Simulation summary

NiSbSn (space group No. 166) by PBEsol+DMFT => Sommerfeld coefficient 3.990 mJ/(mol K²)
CrW (space group No. 221) by PBEsol+DMFT => Sommerfeld coefficient 3.486 mJ/(mol K²)
Au3Mo (space group No. 139) by PBEsol+DMFT => Sommerfeld coefficient 20.652 mJ/(mol K²)
Mn5Fe2 (space group C2/c) by PBEsol+DMFT => Sommerfeld coefficient 26.033 mJ/(mol K²)
Cu2SrBa3O4Se2 (space group No. 107) by PBEsol+DMFT => Sommerfeld coefficient 12.08 mJ/(mol K²)
RhCaP (001) (space group No. 198), 6.1 Å thick layer by PBEsol+DMFT => Sommerfeld coefficient 4.629 mJ/(mol K²)
RuO2 (space group No. 12) by PBEsol+DMFT => Sommerfeld coefficient 7.125 mJ/(mol K²); vs lab value: RuO2 (P42/mnm): Sommerfeld coefficient 5.13 mJ/(mol K²) (from 1.1 to 10 K, from the heat capacity, on a single crystal)
Mn6PtFe (space group No. 187) by PBEsol+DMFT => Sommerfeld coefficient 40.216 mJ/(mol K²)
NiYB2 (space group No. 38), uniaxial [100] strain of +0.75% by PBEsol+DMFT => Sommerfeld coefficient 6.728 mJ/(mol K²)
Co2YP2 (space group No. 129) by PBEsol+DMFT => Sommerfeld coefficient 12.765 mJ/(mol K²)
Pd4PtNiMg6 (space group No. 139), uniaxial [001] strain of +1.6% by PBEsol+DMFT => Sommerfeld coefficient 8.87 mJ/(mol K²)
GaAu2Co2Sb (space group No. 187) by PBEsol+DMFT => Sommerfeld coefficient 20.784 mJ/(mol K²)